PET-MAD-S 1.6 (machine-learned potential) gives monoclinic Mg2Ta2O7 (#12) (-1% [100] uniaxial strain) a V/N of 13.6 Å³/atom.
r2SCAN+rVV10 predicts that monoclinic Cs2NpCl4F2 (#12) has a splitting between the top valence band and the next same-spin band of 0.00 eV and a splitting between the highest spin-up and highest spin-down valence states of 1.49 eV.
r2SCAN gives cubic LuMn6Se8 (#225) (+2% [111] uniaxial strain) (remark: not the ground state) a net magnetization of 1.93 μ_B/atom.
r2SCAN with HSE06 band edges gives the S self-interstitial in orthorhombic HgZn2S3 (#43) (in the growth limit that most favours this defect) a defect formation enthalpy with the Fermi energy at midgap of 1.71 eV.
r2SCAN gives glauberite (Na2Ca(SO4)2) a V/N of 12.6 Å³/atom. Experimentally, Na2Ca(SO4)2 (C2/c) has a volume of 12.88 Å³/atom (diffraction).
r2SCAN predicts that monoclinic Rb2SnZn2Te4 (#12) (remark: doubtful) has a m_e* of 0.38 m_0.
r2SCAN + SOC gives holes in hexagonal LaPdSb (#194) (remark: The undoped crystal's own electrons and holes change the coefficient by 10 μV/K or more up to 10²⁰ per cm³ at 300 K, up to 10²⁰ at 600 K and up to 10²⁰ at 900 K, and the second set's often at heavier doping and lower temperature too. Those values, of which some even have their sign reversed, hang on the overlap, and on giving electrons and holes the same relaxation time) a Seebeck coefficient S at T = 600 K and doping concentration 1e+18 cm⁻³ of -6 μV K⁻¹, a Seebeck coefficient S at T = 600 K and doping concentration 1e+19 cm⁻³ of -5 μV K⁻¹, a Seebeck coefficient S at T = 600 K and doping concentration 1e+20 cm⁻³ of 7 μV K⁻¹ and a Seebeck coefficient S at T = 600 K and doping concentration 1e+21 cm⁻³ of 26 μV K⁻¹.
r2SCAN predicts that Ag4Au4Bi (I4/mmm) has an unscreened intraband plasma energy of 5.93 eV, a plasmonic quality factor −ε_1/ε_2 at 633 nm of 0.94, a fraction of incident sunlight absorbed by an opaque specimen of 28 %, a fraction of daylight transmitted by a 10-nm-thick film of 26 %, a hyperbolic bandwidth of 0.00 eV and a mean imaginary part of the interband dielectric function from 800 to 2500 nm of 41.